Ag2F (CdI2 type, P-3m1, Z = 1) by measurement -> conventional cell volume 44.66 Å³
Cs3CeF6 (Fm-3m, 40 atoms per cell, diffraction) by measurement -> conventional cell volume 979.1 Å³
U2NiP2H24O24 (P-1, Z = 1, diffraction) by measurement -> conventional cell volume 536.3 Å³
K4Eu2UGe4O16 (P-1, Z = 1, 296 K, diffraction) by measurement -> conventional cell volume 438.5 Å³
CeZn (Pm-3m, 2 atoms per cell, diffraction) by measurement -> conventional cell volume 50.53 Å³
Ni3S4 (Fd-3m, 56 atoms per cell, diffraction) by measurement -> conventional cell volume 898.6 Å³
LiBH8C4O3F4 (P212121, 84 atoms per cell, 110 K, diffraction) by measurement -> conventional cell volume 810.8 Å³
CuC4N8H12 (P-1, Z = 2, 293 K, diffraction) by measurement -> conventional cell volume 468.2 Å³
RhTe2 (CdI2 type, high-temperature, P-3m1, 3 atoms per cell) by measurement -> conventional cell volume 71.99 Å³
NbF5 (C2/m, Z = 8, diffraction) by measurement -> conventional cell volume 706.7 Å³
USn3 (Pm-3m, 4 atoms per cell, diffraction) by measurement -> conventional cell volume 97.53 Å³
MnPd (β, CsCl type, Pm-3m, Z = 1, approximate) by measurement -> conventional cell volume 31.55 Å³
SrNd2Al2O7 (alloy, I4/mmm, Z = 2, X-ray Rietveld refinement) by measurement -> conventional cell volume 276.5 Å³
NaMn2O4 (Pnma, 28 atoms per cell, 200 K, neutron powder diffraction) by measurement -> conventional cell volume 283.1 Å³
BaTiS3 (P63cm, Z = 6, single crystal, 255 K, single-crystal X-ray diffraction) by measurement -> conventional cell volume 685.3 Å³
ZnFe2O4 (zinc ferrite, Fd-3m, Z = 8) by measurement -> conventional cell volume 597.4 Å³